shandite Ni₃Sn₂S₂, -2.4% uniaxial strain along [0001] | LDA | volume 15.2 Å³ per atom [lab value: unstrained Ni3Sn2S2 (R-3m): volume = 16.25 Å³/atom (diffraction)]
NaNiBO₃ (C2/c) | r2SCAN+U | density 3.98 g/cm³ | energy above competing phases 53 meV/atom
NaSiH₃ (Pnma) | HSE06 | calculated band gap 2.56 eV
YScAl2N4 (Pmm2), -2.25% biaxial strain in the (100) plane | PBE | mean electron effective mass 0.35 electron masses
calcium rhodium indium phosphide (Ca₄Rh₆InP₆) (Im3̄m) | PBEsol, Reuss's bound at 300 K | Reuss bulk modulus at 300 K by PBEsol 102.1 GPa
bixbyite-type Zr₂ON₂ (Ibca) | r2SCANh | calculated band gap 2.69 eV
barium nickel germanide (BaNi₂Ge) (P6₃/mmc) | r2SCAN | density 6.63 g/cm³ | energy above competing phases 38 meV/atom | cohesive energy 4.18 eV/atom | states at Fermi level 0.71 per eV per atom
tungsten ruthenium boride (W₂RuB₂) (Cmmm) | r2SCAN | volume 11.1 Å³ per atom
lead oxide (PbO) (Pmn2₁), two-dimensional structure, 3 layers | MACE-MPA-0+D3(BJ) (machine-learned potential) (remark: doubtful) | cleavage energy 0.55 J/m²
tin silicide (Sn₃Si₅) (P4̄3m) | PET-OMAD-S (machine-learned potential) | formation energy 0.13 eV per atom
Si₂B₁₁O₁₀S₇ (P3̄) | r2SCAN | volume 13.8 Å³ per atom
ScGa₂Cl₄F (P4/mmm) | r2SCAN+rVV10 with independent particles and HSE06's gap, at 589 nm | birefringence at 589 nm, if that lies below the direct gap 0.036 | refractive index at 589 nm, if that lies below the direct gap 2.10
ZrTe (P-6m2), +1.2% uniaxial strain along [0001] | r2SCAN | calculated band gap 0.00 eV
thallium lead niobium oxide (TlPb₂Nb₃O₁₀) (C2/m) | r2SCAN | density-of-states mass of the electrons 1.97 mₑ | electron mass in the lightest direction 1.18 mₑ | electron mass in the heaviest direction 3.09 mₑ | electrons' distance to the next band at their edge 0.00 eV | density-of-states mass of the holes 11.44 mₑ | hole mass in the lightest direction 12.25 mₑ
MgZnO2 (P3m1), -1% biaxial strain in the (0001) plane | PBEsol | strain normal to the (0001) plane 1.138 %
zirconium titanium nitride (ZrTi₂N₃) (I4/mmm) | PBEsol | density of states within about 0.2 eV of the Fermi level 0.372 states/eV per atom | Drude plasma energy (mean over directions) 6.638 eV | Drude plasma energy (in the basal plane) 7.549 eV | Drude plasma energy (along c) 4.269 eV | resistivity times mean free path, ρλ (mean over directions) 7.856 10⁻¹⁶ Ω m² | resistivity times mean free path, ρλ (in the basal plane) 6.305 10⁻¹⁶ Ω m²
intermetallic MgCu₂Sn (Fm3̄m) | PBE | volume 16.5 Å³ per atom
copper manganese indium telluride (CuMn₂InTe₄) (I4̄2m) | r2SCAN | formation energy -0.47 eV per atom
anti-Ruddlesden-Popper Ba₄Sb₂O (I4/mmm) | PBEsol | shear modulus (Hill average) 22.37 GPa | Young's modulus (Hill average) 56.27 GPa | elastic constant C11 79.27 GPa | elastic constant C12 19.72 GPa | elastic constant C13 21.57 GPa
(111)-oriented germanium with 66.7% Cl and 33.3% H surface coverage at +1% strain | LDA | grafting energy -0.344 eV per site
intermetallic LiCa₃ (Pm3̄m) | PBEsol | volume 36.3 Å³ per atom
K₃La(O₂)₃ (P6₃/mmc), no spin | r2SCAN | density 2.64 g/cm³ | cohesive energy 3.87 eV/atom
iron mercury antimonide (FeHgSb₂) (P3̄m1) | PET-OMat-S (machine-learned potential) | elastic constant C44 22.12 GPa | highest zone-centre vibration of the computed cell 182.4 cm⁻¹ | Poisson's ratio (Hill average) 0.272 | longitudinal speed of sound in a polycrystal 2.861 km/s | transverse speed of sound in a polycrystal 1.602 km/s | elastic Debye temperature 188.7 K
monoclinic CuF2 (P21/c) | PBEsol | width W of the frontier d bands 1.40 eV | strongest hopping in the frontier d bands 0.131 eV | dimensions in which the strong hoppings join the ions 2 | spread of the frontier d orbitals' levels 0.00 eV
AgSnCl3 (R3c) | r2SCAN+rVV10 (remark: without LO-TO splitting) | highest zone-center phonon frequency 247 cm⁻¹
Li2PdCu2 (R-3m) | PBEsol | net magnetic moment 0.00 μB per atom
potassium lithium osmium oxide (KLiOs₂O₆) (P6₃/mmc) | r2SCAN | magnetisation μ0M in r2SCAN 0.00 T
BiGeSbSe₄ (R3m) | derived from perturbation theory for the dielectric response (r2SCAN) | largest principal refractive index 5.05 | mean Born charge of Ge 5.28 e
ThSe2 (Pnma) | r2SCAN+rVV10 (remark: without LO-TO splitting) | highest zone-center phonon frequency 204 cm⁻¹
LaBiO₂Cl₂ (Pmma) | r2SCAN | formation energy -2.48 eV per atom
CaMg4SiSb2 (R-3m) | r2SCAN | electron mass in the lightest direction 0.20 mₑ | electron mass in the heaviest direction 0.78 mₑ | density-of-states mass of the electrons 0.86 mₑ | electrons' distance to the next band at their edge 1.12 eV | electrons' least distance to the next band, among the states near their edge 0.78 eV | hole mass in the lightest direction 0.27 mₑ
antifluorite Mg2Sn (Fm-3m), +3% biaxial strain in the (001) plane, other dimensions held | PBEsol (remark: without LO-TO splitting) | highest zone-center phonon frequency 209 cm⁻¹ [lab value: unstrained Mg2Sn (antifluorite, Fm-3m): highest zone-centre phonon = 221 cm⁻¹ (ceramic, 300 K, Raman spectroscopy)]